First-principles data

r2SCAN meta-GGA run on monoclinic potassium tetratitanate (C2/m, #12), temp. 600 K finished: κ_lat = 1.8 W m-1 K-1, isotopically pure κph = 1.8 W m-1 K-1, lattice contribution to the thermal conductivity with 100 nm grains = 1.7 W m-1 K-1, phonon thermal diffusivity = 0.61 mm²/s, CV per unit volume = 2.88 MJ/(m³ K), heat-capacity-weighted anharmonic phonon linewidth as a percentage of frequency = 6.4
r2SCAN+rVV10 run on rhombohedral zinc tin diarsenide (R3m, #160), temp. 600 K finished: κ_lat = 6.6 W m-1 K-1, isotopically pure κph = 6.7 W m-1 K-1, lattice contribution to the thermal conductivity with 100 nm grains = 3.7 W m-1 K-1, phonon thermal diffusivity = 4.0 mm²/s, CV per unit volume = 1.64 MJ/(m³ K), heat-capacity-weighted anharmonic phonon linewidth as a percentage of frequency = 2.7
r2SCAN meta-GGA run on monoclinic O₆Te₂Ti (P2₁/c, #14), temp. 300 K finished: phononic part of the thermal conductivity for heat flow along the crystallographic a axis = 1.7 W m-1 K-1, κL,b = 1.6 W m-1 K-1, κL,c = 1.1 W m-1 K-1
r2SCAN meta-GGA run on SrPtRuO6 (P312), at 300 K (remark: metallic, and in good metals electrons carry most of the heat; the lattice part leaves out scattering by electrons, so may be too high) finished: κ_lat = 5.6 W m-1 K-1, isotopically pure κph = 5.6 W m-1 K-1, lattice contribution to the thermal conductivity with 100 nm grains = 4.1 W m-1 K-1, phonon thermal diffusivity = 2.4 mm²/s, CV per unit volume = 2.30 MJ/(m³ K), heat-capacity-weighted anharmonic phonon linewidth as a percentage of frequency = 1.7
r2SCAN+U run on monoclinic ferric niobate (C2/m, #12), temp. 300 K finished: κ_lat = 8.8 W m-1 K-1, isotopically pure κph = 8.8 W m-1 K-1, lattice contribution to the thermal conductivity with 100 nm grains = 5.5 W m-1 K-1, phonon thermal diffusivity = 3.6 mm²/s, CV per unit volume = 2.45 MJ/(m³ K), heat-capacity-weighted anharmonic phonon linewidth as a percentage of frequency = 2.3
r2SCAN+rVV10 run on rhombohedral indium(II) sulfide (R3̄m, #166), temp. 300 K finished: phononic part of the thermal conductivity for heat flow along the crystallographic a axis = 14 W m-1 K-1, κL,b = 14 W m-1 K-1, κL,c = 2.1 W m-1 K-1
r2SCAN meta-GGA run on rhombohedral IrMg₂O₆Rh (R3, #146), temp. 600 K finished: phononic part of the thermal conductivity for heat flow along the crystallographic a axis = 4.8 W m-1 K-1, κL,b = 4.8 W m-1 K-1, κL,c = 5.7 W m-1 K-1
r2SCAN meta-GGA run on orthorhombic Ba₃Ga₂N₄ (Pnna, #52), temp. 300 K finished: phononic part of the thermal conductivity for heat flow along the crystallographic a axis = 1.6 W m-1 K-1, κL,b = 3.1 W m-1 K-1, κL,c = 1.4 W m-1 K-1
r2SCAN+U run on 3R-silver chromium dioxide, temp. 300 K finished: phononic part of the thermal conductivity for heat flow along the crystallographic a axis = 57 W m-1 K-1, κL,b = 57 W m-1 K-1, κL,c = 42 W m-1 K-1
r2SCAN meta-GGA run on CaV2O6 (C2/m), at 300 K finished: phononic part of the thermal conductivity for heat flow along the crystallographic a axis = 2.1 W m-1 K-1, κL,b = 6.8 W m-1 K-1, κL,c = 3.6 W m-1 K-1
r2SCAN+U run on trigonal AlF₆InV (P312, #149), temp. 300 K finished: phononic part of the thermal conductivity for heat flow along the crystallographic a axis = 1.7 W m-1 K-1, κL,b = 1.7 W m-1 K-1, κL,c = 0.53 W m-1 K-1
r2SCAN meta-GGA run on monoclinic Cu₂O₈Ti₃ (C2/m, #12), temp. 300 K finished: phononic part of the thermal conductivity for heat flow along the crystallographic a axis = 2.3 W m-1 K-1, κL,b = 3.3 W m-1 K-1, κL,c = 3.2 W m-1 K-1
r2SCAN meta-GGA run on monoclinic N₃NbSr₂ (C2/c, #15), temp. 300 K finished: κ_lat = 2.2 W m-1 K-1, isotopically pure κph = 2.2 W m-1 K-1, lattice contribution to the thermal conductivity with 100 nm grains = 1.8 W m-1 K-1, phonon thermal diffusivity = 1.2 mm²/s, CV per unit volume = 1.90 MJ/(m³ K), heat-capacity-weighted anharmonic phonon linewidth as a percentage of frequency = 2.7
r2SCAN+rVV10 run on CuPt-ordered In2AsP (R3m), at 300 K finished: phononic part of the thermal conductivity for heat flow along the crystallographic a axis = 32 W m-1 K-1, κL,b = 32 W m-1 K-1, κL,c = 31 W m-1 K-1
r2SCAN+U run on rhombohedral C₂CrCsO₆ (R3̄, #148), temp. 300 K finished: phononic part of the thermal conductivity for heat flow along the crystallographic a axis = 4.2 W m-1 K-1, κL,b = 4.2 W m-1 K-1, κL,c = 1.6 W m-1 K-1
r2SCAN+rVV10 run on tetragonal Ga₂SSe₂ (I4₁md, #109), temp. 600 K finished: κ_lat = 1.2 W m-1 K-1, isotopically pure κph = 1.2 W m-1 K-1, lattice contribution to the thermal conductivity with 100 nm grains = 0.94 W m-1 K-1, phonon thermal diffusivity = 0.81 mm²/s, CV per unit volume = 1.51 MJ/(m³ K), heat-capacity-weighted anharmonic phonon linewidth as a percentage of frequency = 6.4
r2SCAN meta-GGA run on cubic AgAlCr₄Se₈ (F4̄3m, #216), temp. 600 K finished: κ_lat = 2.6 W m-1 K-1, isotopically pure κph = 2.7 W m-1 K-1, lattice contribution to the thermal conductivity with 100 nm grains = 1.6 W m-1 K-1, phonon thermal diffusivity = 1.4 mm²/s, CV per unit volume = 1.89 MJ/(m³ K), heat-capacity-weighted anharmonic phonon linewidth as a percentage of frequency = 2.4
r2SCAN meta-GGA run on TbTaO4 (C2/c), at 300 K finished: phononic part of the thermal conductivity for heat flow along the crystallographic a axis = 6.6 W m-1 K-1, κL,b = 4.4 W m-1 K-1, κL,c = 6.5 W m-1 K-1
r2SCAN meta-GGA run on BaBi2Al4O12 (I4/m), at 600 K finished: κ_lat = 2.6 W m-1 K-1, isotopically pure κph = 2.6 W m-1 K-1, lattice contribution to the thermal conductivity with 100 nm grains = 2.1 W m-1 K-1, phonon thermal diffusivity = 0.81 mm²/s, CV per unit volume = 3.17 MJ/(m³ K), heat-capacity-weighted anharmonic phonon linewidth as a percentage of frequency = 2.8
r2SCAN meta-GGA run on tetragonal O₆TiZr₂ (P4₂/mnm, #136), temp. 300 K finished: κ_lat = 4.6 W m-1 K-1, isotopically pure κph = 4.7 W m-1 K-1, lattice contribution to the thermal conductivity with 100 nm grains = 3.9 W m-1 K-1, phonon thermal diffusivity = 1.7 mm²/s, CV per unit volume = 2.66 MJ/(m³ K), heat-capacity-weighted anharmonic phonon linewidth as a percentage of frequency = 5.1
r2SCAN meta-GGA run on monoclinic Ca₂MnN₃ (C2/c, #15), temp. 300 K finished: κ_lat = 2.3 W m-1 K-1, isotopically pure κph = 2.3 W m-1 K-1, lattice contribution to the thermal conductivity with 100 nm grains = 2.0 W m-1 K-1, phonon thermal diffusivity = 0.95 mm²/s, CV per unit volume = 2.40 MJ/(m³ K), heat-capacity-weighted anharmonic phonon linewidth as a percentage of frequency = 3.1
r2SCAN+rVV10 run on half-Heusler BiLiMg, temp. 300 K finished: κ_lat = 7.4 W m-1 K-1, isotopically pure κph = 7.5 W m-1 K-1, lattice contribution to the thermal conductivity with 100 nm grains = 3.5 W m-1 K-1, phonon thermal diffusivity = 4.9 mm²/s, CV per unit volume = 1.50 MJ/(m³ K), heat-capacity-weighted anharmonic phonon linewidth as a percentage of frequency = 2.1; vs experiment: thermal conductivity = 5.2 W/(m K) (single crystal, 300 K, thermal transport on a homemade instrument)
r2SCAN+U run on NiPdO3 (R-3), at 600 K finished: phononic part of the thermal conductivity for heat flow along the crystallographic a axis = 12 W m-1 K-1, κL,b = 12 W m-1 K-1, κL,c = 9.1 W m-1 K-1
r2SCAN+rVV10 run on monoclinic Al₂GaSb₃ (Cc, #9), temp. 600 K finished: phononic part of the thermal conductivity for heat flow along the crystallographic a axis = 17 W m-1 K-1, κL,b = 17 W m-1 K-1, κL,c = 17 W m-1 K-1
r2SCAN+U run on monoclinic CrGa₂NiO₆ (C2/c, #15), temp. 300 K finished: κ_lat = 18 W m-1 K-1, isotopically pure κph = 18 W m-1 K-1, lattice contribution to the thermal conductivity with 100 nm grains = 8.5 W m-1 K-1, phonon thermal diffusivity = 6.2 mm²/s, CV per unit volume = 2.93 MJ/(m³ K), heat-capacity-weighted anharmonic phonon linewidth as a percentage of frequency = 0.91
r2SCAN+U run on CaMgNiF6 (P-31c), at 300 K finished: phononic part of the thermal conductivity for heat flow along the crystallographic a axis = 8.2 W m-1 K-1, κL,b = 8.2 W m-1 K-1, κL,c = 5.7 W m-1 K-1
r2SCAN meta-GGA run on AgInW2O8 (P2/c), at 300 K finished: κ_lat = 2.2 W m-1 K-1, isotopically pure κph = 2.2 W m-1 K-1, lattice contribution to the thermal conductivity with 100 nm grains = 1.9 W m-1 K-1, phonon thermal diffusivity = 0.90 mm²/s, CV per unit volume = 2.49 MJ/(m³ K), heat-capacity-weighted anharmonic phonon linewidth as a percentage of frequency = 2.2
r2SCAN+rVV10 run on monoclinic IrO₆Pt₂ (C2/m, #12), temp. 300 K finished: phononic part of the thermal conductivity for heat flow along the crystallographic a axis = 99 W m-1 K-1, κL,b = 140 W m-1 K-1, κL,c = 78 W m-1 K-1
r2SCAN meta-GGA run on tetragonal GeSe₄Zn₂ (I4̄2m, #121), temp. 600 K finished: phononic part of the thermal conductivity for heat flow along the crystallographic a axis = 2.6 W m-1 K-1, κL,b = 2.6 W m-1 K-1, κL,c = 4.2 W m-1 K-1
r2SCAN meta-GGA run on Mg3PdO2(BO3)2 (C2/m), at 600 K finished: phononic part of the thermal conductivity for heat flow along the crystallographic a axis = 5.8 W m-1 K-1, κL,b = 17 W m-1 K-1, κL,c = 11 W m-1 K-1
r2SCAN+rVV10 run on orthorhombic Al₃ITe₃ (Pnma, #62), temp. 600 K finished: κL,b = 2.7 W m-1 K-1
r2SCAN+rVV10 run on tetragonal CdSb₄Sn₂Zn (I4̄, #82), temp. 300 K finished: phononic part of the thermal conductivity for heat flow along the crystallographic a axis = 7.2 W m-1 K-1, κL,b = 7.2 W m-1 K-1, κL,c = 6.9 W m-1 K-1